Computed values

Compound & Symmetry & Case & experiment & Functional & Remark & Result \\
\hline
Rb₂AsAgCl₆ & Fm3̄m & - & - & PBEsol & without LO-TO splitting & highest Γ-point phonon frequency 279 1/cm \\
Ba8Pd5Pt & I-4 & - & - & r²SCAN & - & avg. Bader charge (Ba) 1.12 e; avg. Bader charge (Pd) -1.46 e; avg. Bader charge (Pt) -1.65 e \\
orthorhombic Co₂Si(100) on top of tetragonal Ca₂ZnN₂(001) & - & - & - & r²SCAN+rVV10 & - & shortest interatomic distance across the interface 1.81 Å; interface dipole 2.83 eV \\
Zn₄CdTe₄S & Imm2 & point defect S_Te, 4d site at (0, 0.1, 0.3), at the chemical potential limit giving the lowest defect formation energy & - & r²SCAN+rVV10 with HSE06 band edges & - & formation energy for EF in the middle of the band gap 0.36 eV \\
Ho₂SiO₅ (holmium oxyorthosilicate) & P2₁/c & - & - & r²SCAN shifted to the HSE06 gap & 4f levels left out & photon energy at which the direct absorption coefficient reaches 1 μm⁻¹ 6.87 eV; theoretical offset of the absorption onset above the band gap 0.36 eV; photon energy at which the direct absorption coefficient reaches 10 μm⁻¹ 7.37 eV; 589 nm absorption coefficient due to k-conserving transitions 0.00 per μm; limiting efficiency of a 0.5-micrometre-thick solar cell based on the direct absorption spectrum 0.0 % \\
AgSbSeS & R3m & - & - & r²SCAN+rVV10 and r²SCAN & - & frequency of the most intense IR-active phonon 183 1/cm; integrated molar absorption coefficient of the strongest IR band 1071 km/mol; ΣI_IR 1405 km/mol; highest polar longitudinal optical phonon frequency 249 1/cm \\
RaPbB₂O₆ & R3̄ & - & - & r²SCAN & - & mean atomic volume 14.2 Å³ per atom \\
a-SiO₂-Al₂O₃ (molar ratio 96.9:3.1) & - & - & - & r²SCAN+rVV10 & a learned potential made the glass; the cells have voids & constant-volume specific heat (harmonic approximation, 100 K) 0.257 J/g·K; constant-volume specific heat (harmonic approximation, 150 K) 0.409 J/g·K; constant-volume specific heat (harmonic approximation, 200 K) 0.537 J/g·K; constant-volume specific heat (harmonic approximation, 250 K) 0.644 J/g·K; constant-volume specific heat (harmonic approximation, 300 K) 0.736 J/g·K; constant-volume specific heat (harmonic approximation, 400 K) 0.876 J/g·K \\
SnBiBS₄(100) surface & P2₁ & a half layer of S termination above B, from the bulk band edges & - & HSE06 & - & surface electron affinity 3.99 eV \\
InSr₁₁Sb₉ & Iba2 & - & density = 5.086 g/cm³ (orthorhombic, 120 K, X-ray density) & r²SCAN+rVV10 & - & distance to the convex hull 0.0 meV atom⁻¹; cohesive energy 3.57 eV atom⁻¹; D_calc 5.04 g/cc; heat of formation with spin-orbit effects included -1.229 eV atom⁻¹ \\
alpha-bismuth trioxide & P2₁/c & - & a = 5.849, b = 8.164, c = 7.504 Å (alpha, monoclinic, 300 K, synchrotron powder XRD, on the paper's own axes) & vdW-DF-cx & - & a 5.873 Å; b lattice parameter 8.060 Å; c 7.428 Å; unit-cell angle β 112.33 degrees \\
Mg₃BaGe₂ & C2/m & - & - & r²SCAN & - & mean atomic volume 24.9 Å³ per atom \\
Ru₃NbO₈ & C2/m & under 5 GPa & - & SCAN & - & electronic density of states near the Fermi level (within about 0.4 eV) 0.612 states/eV per atom \\
SnHfCa₂N₄(101) surface & C2/m & - & - & r²SCAN+rVV10 & - & specific surface energy 1.15 J/m^2 \\
Ir₂YP & I4₁/amd & - & - & r²SCAN & - & unscreened Drude plasma energy 2.96 eV; lowest of the three principal unscreened plasma energies 2.20 eV; lowest plasmon energy ħω_pl 19.46 eV; opaque-surface solar absorptance α_sol 48 %; luminous transmittance T_lum for a 10 nm thin film 21 %; width of the photon-energy range with hyperbolic dispersion 0.00 eV \\
Bi₂Au₂PdSb₂ & C2/m & - & - & r²SCAN+rVV10 & - & imaginary dielectric function ε2 (interband only) at 0.5 eV 76; imaginary dielectric function ε2 (interband only) at 0.75 eV 55; imaginary dielectric function ε2 (interband only) at 1 eV 53; imaginary dielectric function ε2 (interband only) at 1.25 eV 39; imaginary dielectric function ε2 (interband only) at 1.5 eV 31; imaginary dielectric function ε2 (interband only) at 2 eV 23 \\
BaLaCrTiO6 & Pmma & - & - & r²SCAN+U & - & formation energy per atom -3.28 eV atom⁻¹ \\
cubic Ag(110) deposited on trigonal MgI₂(0001) & - & - & - & r²SCAN+rVV10 with HSE06 band edges & this method failed a lab check: a barrier's change between two metals on one substrate & barrier height ΦBn 0.775 eV; barrier height ΦBp 3.36 eV \\
K4Y3MnTe8 & R-3m & - & - & r²SCAN+rVV10 & - & unscreened plasma frequency 0.76 eV; rms electron group velocity at EF 1.91 ×10⁵ m/s; resistivity–mean free path product (ρλ) 176 ×10⁻¹⁶ Ω m²; ħω_p,min 0.27 eV; max. plasma freq. 0.91 eV; ρλ along the most favorable axis 124 ×10⁻¹⁶ Ω m² \\
K₂UO₄ (potassium monouranate) & I4/mmm & - & - & r²SCAN & - & bulk modulus 67 GPa \\
CdHg₂Te₂S & Cmc2₁ & - & - & r²SCAN+rVV10 & - & bulk modulus 48 GPa \\
Zn₂MgO₃ & I4̄m2 & biaxially strained by -1% in the (110) plane & - & PBEsol & - & ε(0) 8.2 \\
rhombohedral KLaTe₂(101̄4)/orthorhombic CsCuO(100) heterojunction & - & - & - & r²SCAN+rVV10 with HSE06 band edges & - & valence-band offset (film minus the substrate) 0.15 eV; conduction-band offset (film minus the substrate) -0.08 eV \\
MoZrTi₂C₄ & C2/m & - & - & PET-OMat-S (machine-learned potential) & - & mean atomic volume 10.9 Å³ per atom \\
La2IrAl8 & P4/mmm & - & - & r²SCAN & - & DOS at EF with SOC 0.30 per eV per atom; cohesive energy Ec including the spin-orbit interaction 4.39 eV atom⁻¹ \\
Sn₃PbAg₂Ca₂ & Cm & under 0.5 GPa & - & r²SCAN & - & a 11.84 Å; b lattice parameter 4.655 Å; c 7.429 Å; D_calc 7.008 g/cc; average nearest-neighbor distance 2.956 Å; average distance from the Pb site to its 7 nearest neighbors 3.131 Å \\
Nd(NH₂SO₃)₃·2H₂O & P1̄ & - & - & r²SCAN+rVV10 & - & avg. Bader charge (Nd) 2.42 e; avg. Bader charge (N) -1.38 e; avg. Bader charge (H) 0.54 e; avg. Bader charge (S) 3.91 e; avg. Bader charge (O) -1.40 e \\
Fe3Pt12Cu & P4/mmm & - & - & PBEsol & not the ground state & bulk modulus 259 GPa \\
Zr6NbBi2 & P-62m & - & - & r²SCAN & - & unscreened plasma frequency 2.07 eV; rms electron group velocity at EF 2.24 ×10⁵ m/s; resistivity–mean free path product (ρλ) 27.4 ×10⁻¹⁶ Ω m²; ħω_p,min 2.06 eV; max. plasma freq. 2.10 eV; ρλ along the most favorable axis 24.9 ×10⁻¹⁶ Ω m² \\
Cu₇Si & Fm3̄m & - & - & r²SCAN & - & real part of the relative permittivity at 633 nm -12; ε2 at 633 nm 12 \\
Sr2CaPd4As3 & P-4m2 & - & - & r²SCAN & - & density of states at the Fermi level 0.46 per eV per atom \\
VCrSrO₅ & C2/c & - & - & r²SCAN+U & elastically unstable & elastic constant C44 6.9 GPa; elastic constant C55 64.6 GPa; elastic constant C66 37.3 GPa; elastic constant C15 40.4 GPa; elastic constant C25 -4.4 GPa; elastic constant C35 -22.7 GPa \\